First-principles data

rhombohedral Pd₃Co₂CuIn₆ in #148
functional: PBEsol
atomic volume: 18.6 A^3/atom

trigonal BaCr₅Fe₃ in #164
functional: r²SCAN
atomic volume: 17.5 A^3/atom

β-germanium nitride
functional: r²SCAN
atomic volume: 12.4 A^3/atom

rhombohedral Na₄BaTe₃ in #166
functional: r2SCAN+rVV10
atomic volume: 34.4 A^3/atom

hexagonal Pu₃GeC in #194
functional: r²SCAN
atomic volume: 21.2 A^3/atom

tetragonal LaRuSi in #129
functional: HSE06
atomic volume: 21.6 A^3/atom
expt.: volume 20.92 Å³/atom (diffraction)

hexagonal nickel nitride, (10-10) biaxial strain, ε = +1%
functional: PBEsol
atomic volume: 9.6 A^3/atom

Au3InSb2 in I4/mmm
functional: PBEsol
atomic volume: 22.5 A^3/atom

stannite Cu₂ZnGeTe₄, under uniaxial strain of -1.5% in the [110] direction
functional: r²SCAN
atomic volume: 27.0 A^3/atom

rocksalt indium phosphide in #225
functional: LDA
atomic volume: 20.0 A^3/atom
expt.: InP (F-43m): volume 25.41 Å³/atom (diffraction)

CuSeCl5 in C2
functional: r2SCAN+U+rVV10
atomic volume: 23.6 A^3/atom

SrGeO3 in Pm-3m
functional: PBE0
atomic volume: 10.9 A^3/atom
expt.: SrGeO3 (C2/c): volume 15.91 Å³/atom (293 K, diffraction)

monoclinic ZnGa₂Se₂S₂ in #5
functional: r²SCAN
atomic volume: 22.6 A^3/atom

BiAuSe in P3m1
functional: r2SCAN+rVV10
atomic volume: 24.1 A^3/atom

tetragonal Rb₂PtI₄ in #139
functional: r2SCAN+rVV10
atomic volume: 43.9 A^3/atom

orthorhombic Ti₆AlSb in #38
functional: r²SCAN
atomic volume: 17.3 A^3/atom

tetragonal LiNi₂As₂ in #139
functional: AM05
atomic volume: 15.0 A^3/atom

tetragonal HgCd₂F₆ in #136
functional: r²SCAN
atomic volume: 15.7 A^3/atom

rocksalt europium sulfide
functional: vdW-DF3-opt2
atomic volume: 24.1 A^3/atom
expt.: volume 26.58 Å³/atom (diffraction)

rhombohedral B₅PAs₃Sb in #160, (0001) biaxial strain, ε = -0.5%
functional: r²SCAN
atomic volume: 14.0 A^3/atom

monoclinic Sn₈Ge₄PbSi₃ in #6
functional: PBEsol
atomic volume: 29.0 A^3/atom

C3H4ON2S in P-1
functional: r2SCAN+rVV10
atomic volume: 9.9 A^3/atom
expt.: volume 10.56 Å³/atom (123 K, diffraction)

tetragonal CdHgZn₂S₄ in #121, under uniaxial strain of -2% in the [001] direction
functional: r²SCAN
atomic volume: 22.4 A^3/atom

tetragonal NbSbP₂O₁₀ in #99, (001) biaxial strain, ε = +0.8%
functional: PET-MAD-S 1.6 (machine-learned potential)
atomic volume: 11.8 A^3/atom

indium antimonide-I
functional: PBE+D3
atomic volume: 35.0 A^3/atom
expt.: volume 34.12 Å³/atom (diffraction)

rhombohedral NaBiTe₂ in #166
functional: r²SCAN
atomic volume: 33.0 A^3/atom

monoclinic Mg₃FeO₄ in #11
functional: r2SCAN+U
atomic volume: 9.6 A^3/atom

Sr2PdCuIn4 in Amm2
functional: r²SCAN
atomic volume: 24.7 A^3/atom

La8PtCu2 in C2/m
functional: r²SCAN
atomic volume: 30.0 A^3/atom

Y4As3Sb in Cmmm
functional: LDA
atomic volume: 24.4 A^3/atom

cubic Sb₂O₃ (antimony trioxide) in #227
functional: r²SCAN
atomic volume: 18.1 A^3/atom
expt.: volume 17.34 Å³/atom (diffraction)

orthorhombic ZrTiPd in #38
functional: r²SCAN
atomic volume: 18.1 A^3/atom